Calculated properties

Compound  Symmetry  Theory  G [GPa]  Tensile modulus [GPa]  Poisson ratio  Mass per unit volume [g cm⁻³]  Bulk modulus of elasticity [GPa]  Universal anisotropy  experiment
Rb2AgCl3  Pnma  r2SCAN+rVV10  9.2  24.0  0.31  3.60  20.9  0.38  bulk modulus = 19.5 GPa (single crystal, 293 K, single-crystal X-ray diffraction in a diamond anvil cell)